Computed values

Task: estimate the rSCAN result for HfVW$_{2}$ (F-43m).
Answer: formation energy 0.07 eV per atom

Q: What does DFT-r2SCAN give for Sc$_{6}$Ge$_{2}$As$_{3}$Te (C2/m)?
A: The formation energy is -1.27 eV per atom.

Q: What does WC give for Ta$_{2}$MoO$_{8}$ (Cmm2) (remark: doubtful: it includes the strain energy of another functional's geometry)?
A: The formation energy is -2.52 eV per atom.

Task: estimate the rMS-RPBEl result for Cu$_{5}$ZnAl$_{2}$ (Cmmm) (remark: doubtful: it includes the strain energy of another functional's geometry).
Answer: formation energy -0.21 eV per atom

Task: estimate the r2SCAN+rVV10 result for Zn(C$_{2}$NF$_{3}$)$_{2}$(AsF$_{6}$)$_{2}$ (P2$_{1}$/c).
Answer: formation energy -1.77 eV per atom

Task: estimate the r2SCAN+rVV10 result for arsenopyrite-type RuSbTe (P21/c).
Answer: formation energy -0.37 eV per atom

Task: estimate the r2SCAN+rVV10 result for VZrS$_{2}$Se$_{2}$ (C2/m).
Answer: formation energy -1.29 eV per atom

Q: What does r2SCAN+rVV10 give for Cu$_{2}$ZnSnS$_{4}$ (I-42m)?
A: The formation energy is -0.57 eV per atom.
Experiment gives Cu2ZnSnS4 (I-4) a formation enthalpy of -467.6 kJ/mol.

Q: What does DFT-r2SCAN give for HfTi$_{2}$C (Cmmm)?
A: The formation energy is -0.50 eV per atom.

Q: What does DFT-r2SCAN give for Zr2Si (I4/mcm)?
A: The formation energy is -0.83 eV per atom.
In experiments on Zr2Si (I4/mcm), the formation enthalpy is -210 kJ/mol (298 K).

Q: What does DFT-r2SCAN give for a random mixed crystal of TiB$_{0.25}$Si$_{0.75}$ (Pnma)?
A: The formation energy is -0.75 eV per atom.

Task: estimate the DFT-r2SCAN result for Sr2InSn (Fm-3m).
Answer: formation energy -0.60 eV per atom

Q: What does DFT-r2SCAN give for Zr4Fe7Si (P-3m1)?
A: The formation energy is -0.32 eV per atom.

Task: estimate the DFT-r2SCAN result for Zr$_{4}$Fe$_{2}$Ni$_{2}$Bi$_{3}$Sb (C2).
Answer: formation energy -0.43 eV per atom

Task: estimate the rVV10 result for Cu3ScAl2Se6 (C2).
Answer: formation energy -0.66 eV per atom

Q: What does DFT-r2SCAN give for Mg2Pd5Sn (Pbam)?
A: The formation energy is -0.67 eV per atom.

Task: estimate the DFT-r2SCAN result for Ge$_{2}$Te$_{3}$ (P-1).
Answer: formation energy -0.04 eV per atom

Q: What does DFT-HSE06 give for AlY$_{2}$Sc (P4/mmm)?
A: The formation energy is -0.21 eV per atom.

Q: What does r2SCAN+rVV10 give for CeSeSI$_{2}$ (C2/m)?
A: The formation energy is -1.25 eV per atom.

Task: estimate the DFT-r2SCAN result for NbIr$_{7}$ (Fm-3m).
Answer: formation energy -0.30 eV per atom

Q: What does DFT-r2SCAN give for BaCdCu$_{4}$O$_{6}$ (Pmm2)?
A: The formation energy is -1.17 eV per atom.

Task: estimate the PET-OMat-S (machine-learned potential) result for W2Cu5Pt7Pd2 (I-42m).
Answer: formation energy -0.11 eV per atom

Q: What does DFT-r2SCAN give for MgCoPt$_{2}$ (P4/mmm)?
A: The formation energy is -0.48 eV per atom.

Q: What does DFT-r2SCAN give for BiCuPtSe$_{3}$ (P2$_{1}$2$_{1}$2$_{1}$)?
A: The formation energy is -0.38 eV per atom.